formula & space group & case & theory & remark & result & expt. \\
\hline
BaCdIn3 & I4mm & - & PBEsol & - & elastic constant C33 67.71 GPa; elastic constant C44 23.74 GPa; Drude plasma energy (mean over directions) 4.919 eV; Drude plasma energy (in the basal plane) 5.394 eV; Drude plasma energy (along c) 3.793 eV; resistivity times mean free path, ρλ (mean over directions) 17.79 10⁻¹⁶ Ω m² & - \\
Be7Zn3Cu20O40 & P3m1 & - & r2SCAN & - & density 5.58 g/cm³; energy above competing phases 71 meV/atom; cohesive energy 4.30 eV/atom & - \\
Ga4P3As & R3m & - & LDA & - & formation energy -0.38 eV per atom & - \\
BPI3Br3 & Pnma & - & r2SCAN+rVV10 & - & energy above hull 0.0 meV/atom; cohesive energy 2.68 eV/atom; density 4.14 g/cm³; formation energy with spin-orbit coupling -0.349 eV/atom & - \\
InCuAu2 & I-4m2 & - & r2SCAN & - & states at the Fermi level 0.28 per eV per atom & - \\
NaSn2(PO4)3 & R-3c & interstitial O & r2SCAN with HSE06 band edges & further charges may be stable & zero phonon line (hole capture at charge -2) 3.43 eV & - \\
Co4NbTi5 & P4/mmm & - & r2SCAN & - & elastic constant (C11) 269 GPa; elastic constant (C12) 91.5 GPa; elastic constant (C13) 116 GPa; elastic constant (C33) 213 GPa; elastic constant (C44) 84.5 GPa; elastic constant (C66) 64.8 GPa & - \\
AlCuP2S6 & P21/c & - & r2SCAN+D4 & - & exfoliation energy 16.3 meV/Å² & - \\
GaAlSb2 & P3m1 & - & TM & - & hole mass (harmonic mean over directions) 0.137 m_e & - \\
CuAl2P4O14 & P21/c & - & HSE06 & - & calculated band gap 4.23 eV & - \\
ScFeGa & Imma & - & r2SCAN with spin–orbit coupling & - & orbital moments (spins along b, Sc) -0.003 μB; orbital moments (spins along c, Sc) -0.003 μB & - \\
In3Ga2B2P7 & R3m & - & r2SCAN & - & formation energy -0.12 eV per atom & - \\
Al5Ni2MnTi2 & P4/mbm & - & r2SCAN with spin–orbit coupling & - & magnetic anisotropy constant 0.17 MJ/m³; magnetic anisotropy energy 0.15 meV per magnetic atom & - \\
ZnMgSe2 & P-4m2 & neutral Mg monovacancy, μ_Mg at the Mg-rich limit & r2SCAN+rVV10 & - & unrelaxed formation energy 5.53 eV; change of net moment 2 μB & - \\
film of face-centered cubic Ag(111) on trigonal AgScSe2(10-10) & - & - & r2SCAN+rVV10 & this method failed a lab check: work of separation & work of separation 1.16 J/m² & - \\
Mg2Sc2Au2AgZn & P-4m2 & neutral Au-on-Zn antisite, 32-atom cell, from the pure elements & PBEsol & - & formation energy -0.84 eV & - \\
ZrTiRh & P4/nmm & - & r2SCAN & - & unscreened plasma energy of free electrons 3.60 eV; least unscreened plasma energy over polarisations 2.57 eV; lowest plasmon 9.84 eV; plasmonic quality −ε1/ε2 at 633 nm 0.08; sunlight absorbed by an opaque piece 39 %; daylight through a 10 nm film 18 % & - \\
Sn2GeC5 & Pm & - & PBEsol & - & volume 14.7 Å³ per atom & - \\
RbCuC2 & P4/mmm & - & TASK & - & onset of strong absorption (10 per μm) 2.716 eV; reflectance at 589 nm 12.03 %; refractive index at 589 nm 2.062; extinction coefficient at 589 nm 0.000; refractive index at 193 nm 1.215; extinction coefficient at 193 nm 0.346 & - \\
RuMo15W16 & Immm & - & r2SCAN & - & volume 15.7 Å³ per atom & - \\
In3AgP2Se2 & P-4m2 & - & GW (G₀W₀@r2SCAN) & - & quasiparticle weight at valence top 0.72; quasiparticle weight at conduction bottom 0.75 & - \\
SnAu2CaSe4 & I222 & - & r2SCAN+rVV10 & - & gap slope with pressure -172 meV/GPa; calculated gap slope with log volume 4.30 eV; calculated least direct gap slope with log volume 4.29 eV; hydrostatic bulk modulus 25.0 GPa & - \\
PdYLa & P21/c & - & r2SCAN & - & permittivity at 633 nm (ε1) -8.2; permittivity at 633 nm (ε2) 16 & - \\
3R-MoS2 & R3m & uniaxial [1-100] strain of -2% & LDA & - & volume 16.7 Å³ per atom & unstrained MoS2 (R3m): volume = 17.61 Å³/atom (diffraction) \\